V4Mo2Al3C3 (C2/c) | r2SCAN | volume 12.3 Å³ per atom
LuCuCd intermetallic (No. 194) | MS0 | volume 19.4 Å³ per atom
iron monoxide (No. 225) | BEEF-vdW | volume 10.0 Å³ per atom; vs expt.: volume 10.12 Å³/atom (298 K, diffraction)
ordered Nb$_3$Te$_{0.5}$S$_{0.5}$ (No. 200), superlattice period 1 + 1 | r2SCAN+SOC | volume 17.3 Å³ per atom
SrPb2Te3 (P-3m1) | optB88-vdW | volume 36.5 Å³ per atom
Ti4C3Si (Pmm2) | SevenNet-l3i5 (machine-learned potential) (remark: doubtful: it relaxed to a cell whose proportions differ from the given one's by over 8%) | volume 12.1 Å³ per atom
Cs$_2$NbF$_4$ (cesium niobium fluoride) (No. 139) | r2SCAN+D3(BJ) | volume 19.7 Å³ per atom
GaB (gallium boride) (No. 1) | r2SCAN | volume 13.6 Å³ per atom
Zr8OsRu (P-1), -0.8% uniaxial strain along [001] | r2SCAN | volume 20.7 Å³ per atom
RaAg2GeS4 (I222) | r2SCAN | volume 24.9 Å³ per atom
NaLiBeF$_4$ (sodium lithium beryllium fluoride) (No. 63) | r2SCAN | volume 10.3 Å³ per atom
Mn$_5$As$_4$ (manganese arsenide) (No. 36) | r2SCAN | volume 17.3 Å³ per atom
Ti$_{15}$Ga$_5$Sn$_4$ intermetallic (No. 63) | r2SCAN | volume 17.6 Å³ per atom
Pd4CuAg4 (I4/mmm) | r2SCAN | volume 15.5 Å³ per atom
KTlI$_2$ (potassium thallium iodide) (No. 160), under uniaxial strain of +1.5% in the [11-20] direction | WC | volume 42.6 Å³ per atom
ScCr$_2$Co intermetallic (No. 129) | r2SCAN | volume 14.6 Å³ per atom